Computed values

1. RbBiClF<sub>6</sub> (P-1, #2): HSE06 calculated E<sub>g</sub> 2.04 eV
2. LiCrSe (P4/nmm, #129): HSE06 calculated E<sub>g</sub> 0.89 eV
3. potassium tetraiodozincate (K<sub>2</sub>ZnI<sub>4</sub>) (P2<sub>1</sub>, #4): HSE06 calculated E<sub>g</sub> 4.31 eV
4. rutile germanium dioxide, uniaxial strain ∥ [001]: +2%, transverse dimensions constant: PBEsol calculated E<sub>g</sub> 1.24 eV [expt.: unstrained GeO2 (rutile, P42/mnm): band gap = 4.68 eV (10 K, optical absorption)]
5. ZnTe (F-43m): MS2 calculated E<sub>g</sub> 1.61 eV [expt.: band gap = 2.26 eV (cubic, 300 K)]
6. AgHgSI (P2<sub>1</sub>2<sub>1</sub>2<sub>1</sub>, #19): r²SCAN+D4 calculated E<sub>g</sub> 1.81 eV
7. TlAg<sub>2</sub>BS<sub>3</sub> (Pmmn, #59): HSE06 calculated E<sub>g</sub> 2.31 eV
8. TlSe-type InGaTe<sub>2</sub>: r²SCAN+rVV10 calculated E<sub>g</sub> 0.00 eV
9. tin disulfide (SnS<sub>2</sub>) (I-42d, #122): PBE+D3(BJ) calculated E<sub>g</sub> 1.64 eV [expt.: SnS2 (CdI2 type, P-3m1): band gap = 2.21 eV (single crystal, 300 K, indirect, allowed transitions, optical absorption)]
10. LaBe2H7 (P1): HSE06 calculated E<sub>g</sub> 3.83 eV
11. LiAs<sub>5</sub>O<sub>12</sub> (Cm, #8): r²SCANh calculated E<sub>g</sub> 4.18 eV
12. cesium dichlorobromide (CsBrCl<sub>2</sub>) (Pa-3, #205): HSE06 calculated E<sub>g</sub> 3.96 eV